When Y3Mg3CuAgGa [P-6] is calculated with r2SCAN, the CIE 1976 lightness is 84, the CIE a* is -4, the CIELAB b* is 5 and the chroma in the CIE L*a*b* colour space is 7.
We ran r2SCAN on Ba2Pd3AuGe4 [#115] and found that its ΔH_f is -0.63 eV/atom.
When Mg2Si5O12 [#23] is calculated with r2SCAN, the average volume per atom is 14.0 Å³/atom.
We ran r2SCAN on Rb2NaCo(CN)6 [#14] and found that its bulk modulus B is 21 GPa.
When a neutral Sn vacancy (next to 1 Au and 1 Sn) in Sr3AuSn3 [#2] (periodic cell with 28 atoms) is calculated with HSE06, the average DOS within approximately ±0.4 eV of the Fermi level is 0.254 states/eV per atom.
We ran r2SCAN on VCrNiPt [#47] and found that its V local moment is -1.36 μB, its Cr local moment is 2.65 μB, its Ni local moment is 0.15 μB and its Pt local moment is 0.06 μB.
We ran PBEsol on Ga7N3Sb2As2 [P1] (remark: doubtful: the gap is so narrow that the bands may be crossed or inverted) and found that its computed lowest direct bandgap is 0.198 eV.
We ran r2SCAN on SrPd3Au9 [C2/m] and found that its mean interband ε″ (800–2500 nm) is 35.
When SrCaCuF6 [P-31c] is calculated with r2SCAN, the density is 3.64 g/cm3.
When Ba2S3 [I41md] is calculated with r²SCAN+rVV10, the energy of the nonpolar reference structure relative to the polar phase is 192 meV per atom.
Experiment gives SnF2 (C2/c) a shear modulus of 12.06 GPa (monoclinic, single crystal, 293 K, Hill average of single-crystal constants, ultrasonic pulse), a Poisson's ratio of 0.216 (monoclinic, single crystal, 293 K, Hill average of single-crystal constants, ultrasonic pulse), a density of 4.85 g/cm³ (monoclinic) and a bulk modulus of 17.19 GPa (monoclinic, single crystal, 293 K, adiabatic, Hill average of single-crystal constants, ultrasonic pulse). When α-SnF2 [C2/c] is calculated with r2SCAN, the shear modulus G is 13.1 GPa, the Young's modulus is 31.6 GPa, the negative ratio of transverse to axial strain is 0.21, the density is 4.93 g/cm3, the bulk modulus (K) is 16.8 GPa and the universal anisotropy is 2.1.
We ran HSE12 on the TiRh5Zn2(100) surface [#139] (film thickness 9.8 Å) and found that its average DOS within approximately ±0.2 eV of the Fermi level is 0.421 states/eV per atom.
We ran PBEsol on K2CaZnF6 [Fm-3m] and found that its lowest zone-center optical phonon frequency (negative if imaginary) is -71.17 cm-1, its one-third of the trace of the high-frequency dielectric tensor is 2.225, its n_avg (long-wavelength limit, mean over directions) is 1.492 and its birefringence Δn (n_e − n_o) is 0.000.
We ran r2SCAN on Sc2NiAl8 [#123] and found that its ρλ along the worst axis is 33.4 ×10⁻¹⁶ Ω m².
When In2AlP3 [Imm2] is calculated with HSE06, the average volume per atom is 23.8 Å³/atom.
When K3Na4Hg4 [Immm] is calculated with r2SCAN, the principal component of the electric field gradient at the sodium site is 0.09 ×10²¹ V/m², the sodium electric field gradient (EFG) asymmetry parameter is 0.94, the Na quadrupolar coupling constant C_Q (absolute value) is 0.219 MHz and the highest nuclear quadrupole resonance frequency of sodium is 0.125 MHz.
When LiTlO2 [#141] is calculated with r2SCAN, the average volume per atom is 11.9 Å³/atom.
We ran r²SCAN with HSE06 band edges on an O vacancy in Ba4Zr3TiO12 [#107] (Wyck. 2a, frac. coords. 0 0 -0.0) (remark: further charges may be stable; By its imaginary polar vibration the perfect crystal would distort at 0 K, and these numbers are for the undistorted form) and found that its ε(2+/+) − E_v is 3.80 eV and its E_c − ε(2+/+) is 0.35 eV.
When niobium iron antimonide half-Heusler is calculated with r2SCAN, the ⟨ħω_LO⟩ is 44 meV.
When B11 TiAu [P4/nmm] is calculated with LDA, the average DOS within approximately ±0.2 eV of the Fermi level is 0.512 states/eV per atom and the Fermi velocity averaged over the Fermi surface is 4.319 10⁵ m/s.
When MgScS2 [#166] is calculated with r²SCAN+rVV10, the average DOS within approximately ±0.4 eV of the Fermi level is 0.424 states/eV per atom.
Experimentally, MoO3 (Pnma) has a formation enthalpy of -745.3 kJ/mol (298 K, Kubaschewski thermochemical tables). We ran r2SCAN on MoO3 (molybdenum trioxide) [#129] and found that its ΔH_f is -2.04 eV/atom.
When ScHfRuNi [#216] is calculated with PBEsol, the lowest zone-center optical phonon frequency (negative if imaginary) is 147.7 cm-1, the λ_e-ph is 0.288 and the mean free path l_e of conduction electrons at 300 K is 8.601 nm.
When In2ZrBr2Cl4 [#12] is calculated with r²SCAN+rVV10, the average electron effective mass is 2.20 m_0.
We ran r2SCAN on MgRh3Ga2 [P6/mmm] and found that its average Bader charge of Mg is 1.64 e, its average Bader charge of Rh is -0.78 e and its average Bader charge of Ga is 0.35 e.
When SrYbSi4N7 [#186] is calculated with r²SCAN and HSE06, the high-frequency dielectric constant ε_∞ is 4.58, the n is 2.14, the double refraction is 0.003, the reflectance in the transparent region below the gap is 0.132 and the electronic polarizability α_e is 19.6 Å³ per formula unit.
When ZnTl2SnP4 [#121] is calculated with PBEsol, the lowest zone-center optical phonon frequency (negative if imaginary) is 50.78 cm-1.
We ran HSE06 on Fe2CrO5 [#63] and found that its computed minimum direct energy gap is 2.18 eV.
When C15H13ClN4O [P-1] is calculated with r²SCAN+rVV10, the principal component of the electric field gradient at the oxygen site is 12.3 ×10²¹ V/m², the oxygen electric field gradient (EFG) asymmetry parameter is 0.72, the O quadrupolar coupling constant C_Q (absolute value) is 7.60 MHz, the highest nuclear quadrupole resonance frequency of oxygen is 2.11 MHz, the principal component of the electric field gradient at the chlorine site is 34.5 ×10²¹ V/m² and the chlorine electric field gradient (EFG) asymmetry parameter is 0.09.
We ran WC on MoTlCl6 [#225] (remark: without LO-TO splitting) and found that its top zone-centre optical mode is 366 cm-1.
We ran r2SCAN on PdAuBi2 [#164] and found that its ΔH_f is -0.18 eV/atom.
We ran SevenNet-0 (machine-learned potential) on CsAgI2 [P4/nmm] and found that its lowest zone-center optical phonon frequency (negative if imaginary) is 14.36 cm-1.